[HSEsol] brannerite-type magnesium metavanadate (remark: it relaxed far from the starting structure): formation energy = -2.58 eV/atom; vs observed: formation enthalpy -526.19 kcal/mol (298 K)
[DFT-r2SCAN] Ni8Rh2Sn (space group C2/m, monoclinic): m(Rh) = 0.72 Bohr magnetons
[DFT-r2SCAN] Cd6S5Se (space group C222, orthorhombic): crystal density = 4.876 g cm⁻³, average nearest-neighbor distance = 2.554 Å, lattice parameter a = 5.922 Å, unit cell dimension b = 17.75 Å, lattice parameter c = 5.921 Å, Cd-site bond length averaged over the 4 nearest neighbours = 2.564 Å
[DFT-r2SCAN] Sr5Ga9 (space group R-3m, rhombohedral): intraband plasma frequency = 3.40 eV, r.m.s. Fermi speed = 5.90 ×10⁵ m/s, ρ·λ = 26.7 ×10⁻¹⁶ Ω m², minimum plasma frequency = 1.38 eV, ωp,max = 4.05 eV, figure of merit ρλ along the optimal transport axis = 19.3 ×10⁻¹⁶ Ω m²
[r2SCAN+rVV10] SbO(AsO4) (space group C2/c, monoclinic): CBM effective mass = 0.44 m₀
[DFT-r2SCAN] MgCd2OsO6 (space group P21/c, monoclinic): Cd 4d orbital occupancy per atom = 9.9, Cd 4d-band center vs. VBM (occupied states) = -7.65 eV, Os 5d orbital occupancy per atom = 5.0, Os 5d-band center vs. VBM (occupied states) = -5.23 eV, O 2p orbital occupancy per atom = 5.1, O 2p-band center vs. VBM (occupied states) = -3.67 eV
[DFT-r2SCAN] MgAuF6 (space group C2/c, monoclinic): site-averaged Au spin moment (incl. induced contributions) = 1 Bohr magnetons
[r2SCAN+rVV10] LiZnI3 (space group P-1): hole effective mass at 22° from [011] = 0.64 m₀, hole effective mass at 19° from [01−1] = 2.7 m₀, hole effective mass mh* at 4° from the (100) normal = 11 m₀
[DFT-PBEsol] Bi2SbGaTe6 (space group Pm, monoclinic), sheet, 1L (remark: doubtful: it includes the strain energy of another functional's geometry): formation energy = -0.12 eV/atom
[r2SCAN + SOC] gamma-zinc orthophosphate (space group P21/c, monoclinic), holes: thermoelectric power (TEP) at 600 K with doping of 1e+18 per cubic centimetre = 741 uV/K, thermoelectric power (TEP) at 600 K with doping of 1e+19 per cubic centimetre = 542 uV/K, thermoelectric power (TEP) at 600 K with doping of 1e+20 per cubic centimetre = 346 uV/K, thermoelectric power (TEP) at 600 K with doping of 1e+21 per cubic centimetre = 159 uV/K
[DFT-HSE06] Cd4TeS3 (space group P3m1): theoretical band-gap energy = 0.76 eV
[DFT-r2SCAN] Ba8Pt4Sc3O18 (space group Pm-3m) (remark: metallic, and in good metals electrons carry most of the heat): B/G ratio = 2.06, compressional wave velocity = 5.18 km/s, shear wave velocity = 2.81 km/s, average sound velocity = 3.13 km/s, Debye temperature = 366 K, lower limit of lattice thermal conductivity = 0.92 W/mK
[DFT-r2SCAN] InZrS2 (space group R3m, rhombohedral): real part of the dielectric function at 633 nm = 3.9, ε″(633 nm) = 1.6
[r2SCAN+rVV10] TaN(11-20) (P-62m)/TiN(100) (Fm-3m) junction: d_min (film–substrate) = 2.04 Å
[r2SCAN+rVV10] C6H15BrN3NaO3 (space group P31c): square root of the per-axis mean-square displacement (MSD) of Na at 0 K = 0.068 Å, square root of the per-axis mean-square displacement (MSD) of C at 0 K = 0.059 Å, square root of the per-axis mean-square displacement (MSD) of O at 0 K = 0.068 Å, square root of the per-axis mean-square displacement (MSD) of N at 0 K = 0.071 Å, square root of the per-axis mean-square displacement (MSD) of H at 0 K = 0.138 Å, square root of the per-axis mean-square displacement (MSD) of Br at 0 K = 0.054 Å
[PBEsol+DMFT] Cs2MoBr5I (space group I4mm, tetragonal), biaxial ε∥ = -0.75%, (001) plane: max. long-lived d moment (PM state) = 1.916 Bohr magnetons, max. d-shell μ_inst = 2.363 Bohr magnetons, m*/m_band = 3.155
[N12] RuAu5 (space group C2/m, monoclinic): formation energy = 0.21 eV/atom
[PET-OMAD-S (machine-learned potential)] Sn3As2SeS5 (space group P1, triclinic), biaxial ε∥ = +1%, (010) plane: lowest zone-center optical phonon frequency (negative if imaginary) = 29.95 cm⁻¹
[r2SCAN+U] Ac4Co3FeO12 (space group P-1, triclinic): Co–O nearest-neighbor distance = 1.90 Å, Fe–O nearest-neighbor distance = 1.98 Å, Ac–O nearest-neighbor distance = 2.64 Å
[r2SCAN+rVV10] Ca4MgTe5 (space group R-3m, rhombohedral): energy above the ground-state hull = 18 meV atom⁻¹, atomization energy per atom = 4.05 eV/atom, crystal density = 4.44 g cm⁻³, formation enthalpy with spin-orbit coupling = -1.720 eV/atom
[PBEsol, at 300 K with vibrations] lanthanum monogermanide (space group Pnma, orthorhombic): mean atomic volume at T = 300 K from the PBEsol functional with lattice vibrations = 26.18 Å3/atom; vs observed: LaGe (Cmcm): volume 26.46 Å³/atom (diffraction)
[DFT-r2SCAN] Ir3GeSi2 (space group Pnma, orthorhombic), (001) slab: E_surf = 2.06 J/m²
[DFT-r2SCAN] TaNb2B4 (space group Immm, orthorhombic) (remark: metallic, and in good metals electrons carry most of the heat): κe (Wiedemann–Franz, 300 K) = 74 W/mK, B/G ratio = 1.34, compressional wave velocity = 7.88 km/s, shear wave velocity = 4.82 km/s, average sound velocity = 5.32 km/s, Debye temperature = 726 K, lower limit of lattice thermal conductivity = 2.0 W/mK
[TASK] BaAuSi2P3 (space group P21/m): theoretical minimum direct band gap = 2.036 eV